DFT results

BCa2ClN2 (space group No. 62), at T = 300 K by r2SCAN => median free path (heat carriers) 15 nm, median speed (heat carriers) 2.7 km/s, median lifetime (heat carriers) 6.1 ps
delta-AuSn (space group P63/mmc), +2.4% biaxial strain in the (0001) plane by r2SCAN+D3(BJ) => volume 23.2 Å³ per atom [measured: unstrained AuSn (P63/mmc): volume = 22.35 Å³/atom (diffraction)]
AgCa2Pt4Sn3 (space group No. 115) by r2SCAN => states at the Fermi level 0.52 per eV per atom
Y2OSeF2 (space group P63/m) by r2SCAN => electron density of states mass 4.9 m_e, effective density of conduction states at 300 K 2.8e+20 per cm³, distance to the next conduction band 0.00 eV, hole mass 1.2 m_e, hole density of states mass 5.7 m_e, effective density of valence states at 300 K 3.4e+20 per cm³